Calculated properties

* BiPd2AuO6 (Cmmm): r2SCAN+rVV10 site magnetic moment (max.) 0.33 μ_B, volume magnetization μ0M 0.00 T, absolute DOS spin polarization at EF 0.0 %, E(lowest non-FM order) − E(FM) -14.4 meV per magnetic atom
* K2CoO2 (#72): r2SCAN site magnetic moment (max.) 2.31 μ_B, volume magnetization μ0M 0.00 T, E(lowest non-FM order) − E(FM) -35 meV per magnetic atom
* LiCrTe2 (P-3m1): r2SCAN+rVV10 site magnetic moment (max.) 3.19 μ_B, volume magnetization μ0M 0.00 T, E(lowest non-FM order) − E(FM) -4 meV per magnetic atom; vs lab value: ordered moment 2.36 μB (for Cr, 4 K, neutron powder diffraction)
* TlFeMo2O8 (#164): r2SCAN+U (remark: the magnetic order is undecided) site magnetic moment (max.) 4.05 μ_B, volume magnetization μ0M 0.00 T, E(lowest non-FM order) − E(FM) 0.0 meV per magnetic atom